[r²SCAN+SOC] rhombohedral Ta2RuCoSi2 [R-3m], neutral H interstitial defect, 24-atom cell, chemical potentials of the pure elements (remark: doubtful: it includes the strain energy of another functional's geometry): defect formation energy = -0.11 eV
[r2SCAN] SrCrN2 [P21/c]: calculated least direct gap slope with log volume = -1.39 eV, log moment slope with log volume = 0.97, hydrostatic bulk modulus = 91.6 GPa
[r2SCAN] SrCa3Si2 [Pmc21], at 600 K: lattice thermal conductivity = 0.97 W/(m K), isotopically pure lattice thermal conductivity = 0.98 W/(m K), lattice thermal conductivity in 100 nm grains = 0.87 W/(m K), lattice thermal diffusivity = 0.69 mm²/s, isochoric heat capacity = 1.41 MJ/(m³ K), heat capacity weighted anharmonic linewidth percent of frequency = 4.7
[r²SCAN+rVV10] orthorhombic Ti3CTe [Cmcm]: net moment = 0.00 μB/atom
[r2SCAN] cubic Pu3BiH3 [Pm-3n]: states at the Fermi level = 0.99 per eV per atom
[PBEsol] tetragonal MoCo [P4/mmm]: lowest optical phonon at the zone centre (negative if imaginary) = 181.7 cm⁻¹
[r²SCAN+rVV10] Ta2Ni(110) [I4/mcm] on top of Cu3Al(001) [Pmmn]: work of separation = 4.60 J/m², shortest distance across = 2.59 Å, contact potential = -0.637 eV
[r2SCAN] γ-boron, calculated at 300 K: lattice thermal conductivity within one 100 nm grain (a) = 19 W/(m K), lattice thermal conductivity within one 100 nm grain (b) = 15 W/(m K), lattice thermal conductivity within one 100 nm grain (c) = 12 W/(m K)
[r2SCAN] tetragonal Ir2TiGe [I4/mmm]: energy of formation = -0.69 eV/atom
[r²SCAN+rVV10] Pa-3 PdAs2(100) on P4/mmm Sr2Nb5O9(001): work of separation = 1.43 J/m², shortest distance across = 3.12 Å, contact potential = 4.24 eV
[r²SCAN+rVV10] tetragonal ordered ZnTe0.25Se0.75 [I-42m]: shear modulus = 28 GPa, Young's modulus = 74 GPa
[HSE06] rhombohedral RbRuCl6 [R-3m]: calculated least direct gap = 1.62 eV
[HSE06] rhombohedral CaTiN2 [R-3m], constrained to the CaHfN2 lattice: calculated band gap = 1.04 eV
[r²SCAN with HSE06 band edges] BeCN2 [I-4m2], Mg on Be's site, in equilibrium with the phases into which the crystal would decompose: formation energy with Fermi level in mid gap = 0.67 eV
[r2SCAN] orthorhombic Ag3SiS4 [Pmn2_1]: elastic constant (C44) = 10.8 GPa, elastic constant (C55) = 13.5 GPa, elastic constant (C66) = 7.0 GPa
[r²SCAN+rVV10] monoclinic C8H7BrO4 [P2_1/c]: distance to the next valence band = 0.00 eV
[r2SCAN] tetragonal MnRh6Zn [P4/mmm]: net moment = 0.00 μB/atom
[r2SCAN] tetragonal LaInSn2 [P4/mmm] (remark: metallic, and in good metals electrons carry most of the heat): bulk over shear modulus = 1.98, longitudinal sound speed = 3.62 km/s, transverse sound speed = 1.99 km/s, mean sound speed = 2.22 km/s, Debye temperature = 219 K, minimum lattice thermal conductivity = 0.46 W/(m K)
[r²SCAN+rVV10 with HSE06 band edges] InAsSe3 [C2/m], Se on In's site, in the growth that favours it most: formation energy with Fermi level in mid gap = 0.26 eV
[r2SCAN] Sc5Mn [C2/m]: states at the Fermi level per eV per atom of its element (Sc 3d) = 0.73, states at the Fermi level per eV per atom of its element (Mn 3d) = 0.46
[PBEsol] tetragonal MoCrPt6 [P4/mmm], +3% biaxial strain parallel to (100): lattice constant c = 8.032 Å, density = 18.07 g/cm³, mean distance to the nearest neighbour = 2.735 Å, shortest distance from Pt to its first shell of neighbours = 2.729 Å, longest distance from Pt to its first shell of neighbours = 2.859 Å, strain normal to the (100) plane = -3.440 %
[PBEsol] rhombohedral BaAgF6 [R-3m]: density of states within about 0.2 eV of the Fermi level = 0.640 states/eV per atom
[HSE06] orthorhombic KSb3O4Br2 [Amm2]: calculated band gap = 2.68 eV
[r2SCAN] amorphous Si72Mg28 oxynitride with 34% N (remark: a learned potential made the glass): formation energy = -2.210 eV/atom
[r²SCAN+D4] (100)-oriented orthorhombic ordered HgSe0.6Te0.4 surface [Imm2], 8.9 Å slab (remark: doubtful: the cells may differ in a second way, such as a distortion that only some of them made, so their differences needn't come from the stated change): surface ionization energy = 5.34 eV
[r2SCAN] L12 Fe3Ge, +0.8% biaxial strain parallel to (001): lowest optical phonon at the zone centre (negative if imaginary) = 190.0 cm⁻¹
[r²SCAN+rVV10] monoclinic Ta5S8 [C2/m]: mean Bader basin volume (Ta) = 13.2 Å³, mean Bader basin volume (S) = 21.0 Å³
[r2SCAN] monoclinic Mg3AuIn [C2/m]: states at the Fermi level = 0.31 per eV per atom
[r2SCAN] hexagonal K3ReF8 [P6_3mc]: energy above hull = 13 meV/atom, cohesive energy = 4.21 eV/atom, density = 4.10 g/cm³, formation energy with spin-orbit coupling = -2.779 eV/atom
[r²SCAN with independent particles and HSE06's gap, where absorption reaches 1 per μm] CdI2-type silicon disulfide, gap: HSE06, wavelength: 589, thickness: 500 (remark: by direct transitions alone, 0.96 eV above the indirect gap): photon energy at which absorption reaches 1 per μm = 3.19 eV
[PET-OMAD-S (machine-learned potential)] tetragonal zircon BiVO4 [I41/amd]: volume = 14.2 Å³/atom; vs experiment: volume = 14.63 Å³/atom (diffraction)
[PBEsol] tetragonal Cd2GeSiAs4 [I-4]: shear modulus (Hill average) = 30.55 GPa, Young's modulus (Hill average) = 79.04 GPa, elastic constant C11 = 94.66 GPa, elastic constant C12 = 49.06 GPa, elastic constant C13 = 51.14 GPa, elastic constant C33 = 82.97 GPa